r2SCAN gives NiCo2Nb (No. 123) a magnetization of 0.22 T and a spin polarization at the Fermi level of -78 %.
r2SCAN gives Zn2RuY (No. 11) a principal component of the electric field gradient at the zinc site of 3.69 ×10²¹ V/m², a zinc electric field gradient (EFG) asymmetry parameter of 0.82, a Zn quadrupolar coupling magnitude of 10.9 MHz and a maximum zinc nuclear quadrupole resonance (NQR) frequency of 2.97 MHz.
r2SCAN predicts that Tb2OSeF2 (No. 176) has a √⟨u²⟩ per Cartesian component for Tb at 298 K of 0.068 angstrom, a √⟨u²⟩ per Cartesian component for O at 298 K of 0.074 angstrom, a √⟨u²⟩ per Cartesian component for Se at 298 K of 0.077 angstrom and a √⟨u²⟩ per Cartesian component for F at 298 K of 0.088 angstrom.
r2SCAN + SOC predicts that NbCu3SeS3 (No. 160) has an a-axis electrical conductivity per relaxation time σ/τ of the undoped material at 900 K of 0.00031 ×10¹⁸ per Ω m s and an intrinsic σ/τ along c at 900 K of 0.00033 ×10¹⁸ per Ω m s.
r2SCAN + SOC predicts that p-type conduction in ZnMg4O5 (No. 12) has a Seebeck coefficient S at T = 600 K and doping concentration 1e+18 cm⁻³ of 801 uV/K, a Seebeck coefficient S at T = 600 K and doping concentration 1e+19 cm⁻³ of 603 uV/K, a Seebeck coefficient S at T = 600 K and doping concentration 1e+20 cm⁻³ of 406 uV/K and a Seebeck coefficient S at T = 600 K and doping concentration 1e+21 cm⁻³ of 216 uV/K.
r2SCAN predicts that AlZn (No. 8) has a zinc 3d occupation number per atom of 9.9, a centroid of the occupied Zn 3d PDOS (E_F = 0) of -7.95 eV, an aluminum 3p occupation number per atom of 2.6 and a centroid of the occupied Al 3p PDOS (E_F = 0) of -4.54 eV.
r2SCAN+rVV10 gives BaZnF4(010) on a ZnGa2O4(110) substrate a separation work of 0.821 J/m², a smallest cross-interface atomic separation of 2.14 angstrom and an interface dipole (ID) of -1.24 eV.
HSE06 gives Vac_Sc-H_i in cubic scandium oxide (remark: the host may rearrange around v_Sc–H_i(+1)) a net magnetic moment of the defect with charge +1 of 1 μ_B.
r2SCAN predicts that trinickel boride (No. 11) has a NN Ni–B separation of 1.98 angstrom.
r2SCAN+rVV10 with HSE06 band edges predicts that BaO(100) deposited on VFeSb(110) has a valence band discontinuity ΔE_v (positive if higher in the film) of -2.21 eV and a conduction band discontinuity ΔE_c (positive if higher in the film) of -0.432 eV.
r2SCAN+U+rVV10 gives CaNi2O5 (P-1) a mean atomic volume of 11.0 Å³/atom.
r2SCAN+rVV10 predicts that OsHgNaO4 (No. 63) has a ΔE_hull of 152 meV per atom, a cohesive energy of 4.16 eV atom⁻¹, a mass per unit volume of 5.97 g/cm3 and a heat of formation with spin-orbit effects included of -1.021 eV atom⁻¹.
r2SCAN gives ZnCu3Mg2 (No. 166) a resistivity–mean free path product along the worst axis of 9.19 ×10⁻¹⁶ Ω m².
r2SCAN gives Nb2InS4 (No. 44) (remark: metallic, and in good metals electrons carry most of the heat) a B/G ratio of 1.77, a longitudinal speed of sound of 4.35 km/s, a v_t of 2.47 km/s, an average elastic wave velocity v_m of 2.75 km/s, a θ_D of 291 K and a minimum phonon thermal conductivity of 0.65 W/mK.
When unstrained Ag (Fm-3m) is measured, the band gap is 0 eV (a metal, no gap). SCC-DFTB (tight binding) gives 4H-silver (No. 194) (uniaxial [0001] strain of -3%, laterally clamped) a theoretical E_g of 0.00 eV.
r2SCAN and r2SCAN+rVV10 predicts that Sr2MgAsP (Cmc21) has an ion-clamped dielectric constant of 7.16, an ionic contribution to the dielectric constant of 6.39, a refr. index of 2.68, a birefringence of 0.064, a R (below E_g) of 0.208 and an electronic polarizability of 22.2 Å³ per formula unit.